TaGe2 (C40, P6222, 9 atoms per cell) | measured | conventional cell volume 143.8 Å³
Mg2GeO4 (spinel, Fd-3m, Z = 8, high-pressure phase) | measured | conventional cell volume 562.5 Å³
Mn2FeO4 (alloy, I41/amd, 28 atoms per cell, 10 K, time-of-flight neutron powder diffraction) | measured | conventional cell volume 308.7 Å³
SnAs (rock salt, Fm-3m, 8 atoms per cell) | measured | conventional cell volume 187.6 Å³
Li3Sb (α, Na3As type, P63/mmc, Z = 2, high-temperature modification) | measured | conventional cell volume 159 Å³
AuSe (P63/mmc, Z = 2, diffraction) | measured | conventional cell volume 79.23 Å³
CeSnPt (Pnma, 12 atoms per cell) | measured | conventional cell volume 276.9 Å³
YbCu4Al8 (CeMn4Al8 type, I4/mmm, Z = 2) | measured | conventional cell volume 387.7 Å³